Simulation summary

We ran r2SCAN+rVV10 on Y₃SeBr₇ (P3m1, No. 156) and found that its calculated band gap is 3.38 eV.

We ran r2SCAN+U on Al2VO5 (Cmcm) and found that its Al 3p PDOS per atom integrated over occupied states is 0.6, its mean energy of the filled aluminum 3p states measured from the valence band edge is -5.32 eV, its V 3d PDOS per atom integrated over occupied states is 2.9, its mean energy of the filled vanadium 3d states measured from the valence band edge is -3.77 eV, its O 2p PDOS per atom integrated over occupied states is 5.1 and its mean energy of the filled oxygen 2p states measured from the valence band edge is -4.17 eV.

We ran r²SCAN on CaIrSi (P4/nmm) and found that its lightness (L*) is 76, its color coordinate a* is -4, its CIE b* is 14 and its C*ab is 15.

When a-Zn₃₄.₅Ga₅.₃W₄.₄O₅₅.₈ is calculated with r2SCAN+rVV10 (remark: a learned potential made the glass; this method failed its lab check; its conductivities tend to be low), the thermal conductivity at 300 K from Allen-Feldman theory is 0.721 W/m·K and the α(300 K) is 0.272 mm²/s.

When VCuRb₂S₄ (Fddd, No. 70) is calculated with r2SCAN+rVV10, the formation energy per atom is -1.21 eV/atom.

When SnMgAg₂S₄ (I4̄, No. 82) is calculated with r²SCAN, the highest electromechanical coupling k² in the thickness-shear mode is 7.9 %, the largest effective transverse piezoelectric coefficient of a clamped film is 0.40 C m⁻² and the maximum energy harvesting figure of merit is 2.2 GPa.

When GaYCl₆ (R3̄, No. 148) is calculated with SevenNet-0 (machine-learned potential), the stiffness matrix element C44 is 22.62 GPa, the VRH Poisson's ratio is 0.173, the polycrystalline P-wave velocity is 3.683 km s⁻¹, the transverse elastic wave velocity in the polycrystal is 2.316 km s⁻¹ and the Debye temperature from elastic constants is 255.8 K.

We ran PBEsol on Co₃CeB₂ (P6/mmm, No. 191) and found that its longitudinal sound speed is 6.71 km s⁻¹, its shear-wave speed is 3.74 km s⁻¹ and its θ_Debye is 562 K. Measurements on it find a Debye temperature of 505 K (calorimetric, T^3 term of low-temperature specific heat).